Calculated properties

* Sr2NiV11O22 (Pm, no. 6): HSE sizes of the largest moments within atomic spheres (Ni) 1.64 μB, sizes of the largest moments within atomic spheres (V) 1.45 μB
* HfZr2TiO8 (C222, no. 21), -1.5% equibiaxial strain in (010): GGA-PBEsol energy relative to the unstrained cell 5.185 meV/atom, mean in-plane stress, positive in tension -3.968 GPa
* Rb2KYF6 (P21/c, no. 14): r²SCAN rms displacement along one axis at 0 K (Rb) 0.057 Å, rms displacement along one axis at 0 K (K) 0.059 Å, rms displacement along one axis at 0 K (Y) 0.042 Å, rms displacement along one axis at 0 K (F) 0.080 Å
* MnPt5Ge (P4/mmm, no. 123): r²SCAN interband ε2 (3 eV) 17, interband ε2 (5 eV) 6.6
* Cu2AlBSe4 (I-4, no. 82), free holes: HSE06 + spin-orbit coupling highest power factor over relaxation time (with a coefficient of at least 100 microvolt per K, 300 K) 9.5 ×10¹⁰ W/(m K² s)
* CaYCo4P4 (P4/mmm, no. 123): r²SCAN site moments (Co) 0.80 μB
* SrTaNO2 (Ima2), -1.5% biaxial strain in the (001) plane: SevenNet-l3i5 (machine-learned potential) energy relative to the unstrained cell 7.297 meV/atom, mean in-plane stress, positive in tension -5.829 GPa
* K2H2Po (C2/c, no. 15): r2SCAN+rVV10 hole mass (at 8° from [101]) 9.6 m_e, hole mass (along b) 11 m_e, hole mass (at 9° from [10−1]) 18 m_e
* Ba3Al4O9 (P-1, no. 2), chromium on the aluminum site (CrAl), 2i site at (0.26, 0.72, 0.43): r2SCAN with HSE06 band edges zero phonon line (hole capture at charge 0) 3.62 eV, relaxation energy (hole capture at charge 0) 1.45 eV, mean phonon energy (hole capture at charge 0) 71 meV, lower bound on the Huang Rhys factor (hole capture at charge 0) 20.4, classical barrier to nonradiative capture (hole capture at charge 0) 0.82 eV, emission peak if radiative (hole capture at charge 0) 2.18 eV
* GeP2 (Pa-3, no. 205), under an applied pressure of 8 GPa: r²SCAN lowest optical phonon at the zone centre (negative if imaginary) 102.7 cm⁻¹
* TlYO3 (P63cm): r²SCAN net magnetic moment 0.00 μB per atom
* LuCoC (P42/mmc): r²SCAN mean Bader charge (Lu) 1.78 e, mean Bader charge (Co) -0.06 e, mean Bader charge (C) -1.72 e
* Tl7Th6F31 (R3), element: F: PET-MAD, harmonic, on a structure that the potential relaxed and DFT didn't lowest optical phonon at Γ (negative if imaginary) by a learned potential 31 cm⁻¹, highest phonon at Γ without the LO shift by a learned potential 516 cm⁻¹, lowest phonon among the waves that double the cell (negative if imaginary) by a learned potential 21 cm⁻¹, most imaginary phonon (negative, or 0 if there is none) by a learned potential 0 cm⁻¹, top of the phonon spectrum by a learned potential 520 cm⁻¹, mean phonon frequency by a learned potential 191 cm⁻¹
* MgPd2Al9 (I41/amd, no. 141): r²SCAN unscreened plasma energy of free electrons 3.86 eV, least unscreened plasma energy over polarisations 3.53 eV, lowest plasmon 15.92 eV, plasmonic quality −ε1/ε2 at 633 nm 0.58, sunlight absorbed by an opaque piece 26 %, daylight through a 10 nm film 13 %
* MoPt12In3 (P4/mmm, no. 123): r²SCAN plasma frequency 2.83 eV, rms Fermi velocity 2.96 ×10⁵ m/s, resistivity times mean free path 20.2 ×10⁻¹⁶ Ω m², lowest plasma frequency 2.05 eV, highest plasma frequency 3.16 eV, resistivity times mean free path along best axis 16.6 ×10⁻¹⁶ Ω m²
* half-Heusler MgCuSn: r²SCAN states at the Fermi level per eV per atom of its element (Cu 3d) 0.080, states at the Fermi level per eV per atom of its element (Sn 5s) 0.029, states at the Fermi level per eV per atom of its element (Sn 5p) 0.67
* Sc5ZrIn2 (Pbam, no. 55): r²SCAN bulk modulus 70 GPa
* Nb10MnRe (I4/mmm): HSE lowest optical phonon at the zone centre (negative if imaginary) 78.16 cm⁻¹
* Y6Cu11O24 (P-1, no. 2): r²SCAN elastic constant (C11) 285 GPa, elastic constant (C12) 101 GPa, elastic constant (C13) 138 GPa, elastic constant (C22) 203 GPa, elastic constant (C23) 122 GPa, elastic constant (C33) 244 GPa
* GaS (R-3m, no. 166): PBEsol on HSE06 bands + spin-orbit coupling (remark: doubtful) hole mobility at 300 K (in the basal plane) 20.72 cm²/(V s), hole mobility at 300 K (along c) 161.8 cm²/(V s), hole mobility at 300 K (along the stress) 20.72 cm²/(V s), hole mobility at 300 K (across the stress, on average) 91.28 cm²/(V s) [measured: GaS (P63/mmc): hole mobility 80 cm²/(V s) (295 K), hole mobility 80 cm²/(V s)]
* SrCaTi2O6 (Pmc21): GGA-PBEsol lowest optical phonon at the zone centre (negative if imaginary) 72.26 cm⁻¹, mean electronic relative permittivity 6.110, long-wavelength refractive index (mean over directions) 2.472
* Ba3Y2O6 (Pbam, no. 55): r²SCAN calculated least direct gap 3.26 eV
* Ti4NbN4 (I4/m, no. 87): r²SCAN reflectance (450 nm) 58 %, reflectance (550 nm) 66 %, reflectance (633 nm) 67 %, reflectance (650 nm) 66 %
* Li8PbO6 (R-3, no. 148), missing oxygen atom (VO): DD-RSH-CAM (remark: further charges may be stable) transition level above valence band (+2/0) 3.25 eV, transition level below conduction band (+2/0) 2.60 eV